DFT results

r2SCAN+rVV10 gives Ge2TeS2 (Cc) a mean atomic volume of 32.5 Å3/atom.
r2SCAN gives La2NiAgZn (P2_1/m) an unscreened plasma frequency of 2.85 eV, an rms Fermi velocity ⟨v_F²⟩^(1/2) of 2.91 ×10⁵ m/s, a ρλ of 19.1 ×10⁻¹⁶ Ω m², a min. plasma freq. of 2.19 eV, a Drude plasma energy (maximum over directions) of 3.39 eV and a ρλ product along the best axis of 13.7 ×10⁻¹⁶ Ω m².
MS1 predicts that Ba2GeSe4 (P2_1/m) (remark: doubtful: it includes the strain energy of another functional's geometry) has a formation energy from the elements of -1.48 eV/atom.
r2SCAN+rVV10 predicts that SrMgSb2 (I4/mmm) has a position of the reflectivity dip of 600 nm and a reflectivity at the dip wavelength of 20 %.
r2SCAN predicts that Sc2(SeO3)(SeO4)(TeO3) (P21/c) has a mean atomic volume of 14.8 Å3/atom. Measurements on it find a volume of 14.64 Å³/atom (298 K, diffraction).
PBEsol gives BaMgBiBr (R-3m) a minimum optical phonon frequency ω_min at the Γ point (imaginary modes negative) of 36.17 cm^-1.
HSE06 gives MnFeGa2 (Fm-3m) a minimum optical phonon frequency ω_min at the Γ point (imaginary modes negative) of 139.8 cm^-1.
r2SCAN+rVV10 gives a hexagonal NbN(10-10)/FeSi(100) junction a shortest interfacial contact distance of 1.81 Å and an interface dipole of 0.90 eV.
r2SCAN predicts that La2Mg4NiIr (Amm2) has a B_0 of 59 GPa.
r2SCAN predicts that CsBaSb (P6_3/mmc) has a mean atomic volume of 42.5 Å3/atom.
HSE06 gives SrMgPd2 (R-3m) a B_0 of 45 GPa.
r2SCAN gives Mo2Ni9Zn (P4/mmm) an orbital-resolved DOS at E_F for Mo 4d (eV⁻¹ per Mo atom) of 2.17, an orbital-resolved DOS at E_F for Ni 3d (eV⁻¹ per Ni atom) of 0.68 and an orbital-resolved DOS at E_F for Zn 3d (eV⁻¹ per Zn atom) of 0.005.
r2SCAN predicts that the VB2/ZnSe(001) interface has an interface energy of 1.80 J/m^2.
r2SCAN gives SrFeOS (P21/m) an elastic constant C44 of 23.1 GPa, an elastic constant C55 of 10.9 GPa, an elastic constant C66 of 71.7 GPa, an elastic constant C15 of 8.6 GPa, an elastic constant C25 of 5.7 GPa and an elastic constant C35 of 5.4 GPa.
PBEsol gives ZrCoNiSi2 (I-4m2) (+1% uniaxial strain along [001]) a minimum optical phonon frequency ω_min at the Γ point (imaginary modes negative) of 174.7 cm^-1.
r2SCAN+U predicts that SrFeP2O7 (001) (P2_1/c) (O-terminated, with Sr beneath) has a surface energy per unit area of 0.83 J/m^2.
vdW-DF2 predicts that substitutional palladium on the iridium site (next to 6 Ga and 7 Ir) in Ir2Ga (P2/m) (1 in 16) (remark: doubtful: it includes the strain energy of another functional's geometry) has a substitution energy E_sub of -0.38 eV.
r2SCAN gives Rb2W3O9(TeO3) (P31c) (at 600 K) a median phonon mean free path for heat conduction of 1.9 nm, a v_median of heat-carrying phonons of 1.8 km s⁻¹ and a κ-weighted median phonon relaxation time of 1.1 ps.
r2SCAN+U shifted to the HSE06 gap gives AgW(PO4)2 (C2/m) a long-wavelength limit of the optical refractive index n_∞ of 1.88, an electronic part of the relative permittivity (ε_el) of 3.54, a RI at 589 nm of 1.97, an optical birefringence (λ → ∞) of 0.035, a birefringence at a wavelength of 589 nm of 0.092 and a photon energy hν at the 1 per micron onset of direct absorption of 1.91 eV.
r2SCAN+U gives Tl4Ni7(PO4)6 (Cm) an elastic constant C46 of 0.7 GPa.
r2SCAN with spin–orbit coupling gives BaSr3Ge2 (Pmc2_1) (remark: The undoped crystal's own electrons and holes change the coefficient by 10 μV/K or more up to 10¹⁸ per cm³ at 600 K and up to 10¹⁹ at 900 K, and the second set's often at heavier doping and lower temperature too. Those values, of which some even have their sign reversed, hang on the gap, and on giving electrons and holes the same relaxation time. r2SCAN usually makes a gap too narrow. HSE06 gives these bands a gap of 0.54 eV) a Seebeck coefficient along a at zero doping and T = 300 K of -22 μV/K, a Seebeck coefficient along a at zero doping and T = 600 K of -72 μV/K, a Seebeck coefficient along a at zero doping and T = 900 K of -124 μV/K, an intrinsic Seebeck coefficient along the b axis at 300 K of -402 μV/K, an intrinsic Seebeck coefficient along the b axis at 600 K of -275 μV/K and an intrinsic Seebeck coefficient along the b axis at 900 K of -223 μV/K.
r2SCAN+rVV10 gives bilayer Ni2SbTe2 (remark: this method failed a lab check: work of separation) an interlayer separation energy of 0.428 J/m^2.
r2SCAN+rVV10 predicts that Fd-3m Si(110) on R-3c Ga2O3(01-12), fit 2 has a work of interfacial separation of 2.22 J/m^2, a shortest interfacial contact distance of 1.65 Å and an interface dipole of 1.22 eV.
r2SCAN gives V5Cr4Ru (P4/mmm) (remark: the magnetic order is undecided) a maximum local magnetic moment of 1.67 μ_B, a saturation magnetization of 0.18 T and a spin polarization ratio at the Fermi energy (absolute value) of 63 %.